First-principles data

C3H5F5NNb (space group Pna21) was studied in HSE06+D3(BJ), where its volume equals 13.2 Å³/atom.
GaLaBi2O6 (space group No. 146) was studied in HSE, where its volume equals 15.0 Å³/atom.
Within rVV10, CuNiSrSi (space group No. 160) is found to have a volume of 19.4 Å³/atom.
Within PET-MAD-S 1.6 (machine-learned potential), AuSrF5 (space group No. 2) is found to have a volume of 16.9 Å³/atom.
SnPdIrSc (space group No. 216) was studied in r²SCAN, where its volume equals 17.1 Å³/atom.
Within r2SCAN+rVV10, ordered Ca3Sb0.5As1.5 (space group No. 36) is found to have a volume of 30.4 Å³/atom.
Measurements on Cu3P (P63cm) find a volume of 12.48 Å³/atom (diffraction). Within r2SCAN+rVV10, hexagonal tricopper phosphide (spin-unpolarized) is found to have a volume of 12.1 Å³/atom.
Within r²SCAN, Yb2TeO6 (space group No. 150) is found to have a volume of 13.2 Å³/atom.
ordered Zr2Si0.5Ge0.5 (space group No. 125) ((1+1) SL) was studied in GGA-PBEsol, where its volume equals 19.2 Å³/atom.
In7MgBa2 (space group No. 115) was studied in r²SCAN, where its volume equals 29.8 Å³/atom.
ordered Cd0.375Hg0.25Zn0.375S (space group No. 156) (pressure: 4.5 GPa) was studied in DFT-LDA, where its volume equals 21.2 Å³/atom.
PtRuO4 (space group No. 65) was studied in r²SCAN, where its volume equals 10.7 Å³/atom.
GaCr3C2 (space group No. 194) (ε_[11-20] = -0.5%, uniaxial) was studied in GGA-PBEsol, where its volume equals 10.0 Å³/atom.
FeMn3 (space group No. 47) was studied in r²SCAN, where its volume equals 13.2 Å³/atom.
HfMgSc (space group No. 129) was studied in r²SCAN, where its volume equals 23.0 Å³/atom.
Zn4PbS2Te3 (space group No. 8) was studied in r²SCAN, where its volume equals 27.2 Å³/atom.